First-principles data

Q: What does PBE+D4 give for CuSe (No. 186) (remark: doubtful: it includes the strain energy of another functional's geometry)?
A: The enthalpy of formation is -0.04 eV atom⁻¹.
In the lab, CuSe (α, P63/mmc) shows a formation enthalpy of -39.5 kJ/mol, or -0.205 eV/atom (298.15 K, direct synthesis calorimetry).

Task: estimate the r²SCAN result for rock-salt CaS.
Answer: enthalpy of formation -2.46 eV atom⁻¹
When it is measured, the formation enthalpy is -480 kJ/mol (298 K).

Q: What does r2SCAN+U give for Rb$_2$Ni$_2$F$_7$ (No. 123)?
A: The enthalpy of formation is -2.43 eV atom⁻¹.

Task: estimate the rev-vdW-DF2 result for CaZnAsI (P-3m1).
Answer: enthalpy of formation -1.04 eV atom⁻¹

Task: estimate the r2SCAN+rVV10 result for SrZnAsP (Imm2).
Answer: enthalpy of formation -0.85 eV atom⁻¹

Q: What does r²SCAN give for PaSi$_3$ (No. 221)?
A: The enthalpy of formation is -0.34 eV atom⁻¹.

Q: What does PBEsol give for La6MgGe (Fm-3m)?
A: The enthalpy of formation is -0.21 eV atom⁻¹.

Q: What does r²SCAN give for LuIrP (No. 62)?
A: The enthalpy of formation is -1.24 eV atom⁻¹.

Task: estimate the r2SCAN+rVV10 result for Ni$_5$U$_2$O$_{12}$ (No. 148).
Answer: enthalpy of formation -2.02 eV atom⁻¹

Task: estimate the r²SCAN result for NpGa$_6$ (No. 125).
Answer: enthalpy of formation -0.26 eV atom⁻¹

Q: What does r²SCAN give for Zn$_4$N$_2$BrCl (No. 4)?
A: The enthalpy of formation is -0.58 eV atom⁻¹.

Task: estimate the PBE result for TmIn$_3$ (No. 221).
Answer: enthalpy of formation -0.36 eV atom⁻¹

Q: What does PBE give for HfTiSiGe (No. 6)?
A: The enthalpy of formation is -0.70 eV atom⁻¹.

Task: estimate the PBEsol result for ZrSiC$_2$ (No. 160).
Answer: enthalpy of formation 0.03 eV atom⁻¹

Q: What does r²SCAN give for NaOH·2H$_2$O (No. 25)?
A: The enthalpy of formation is -1.17 eV atom⁻¹.

Q: What does r²SCAN give for HgSCN (No. 58)?
A: The enthalpy of formation is 0.26 eV atom⁻¹.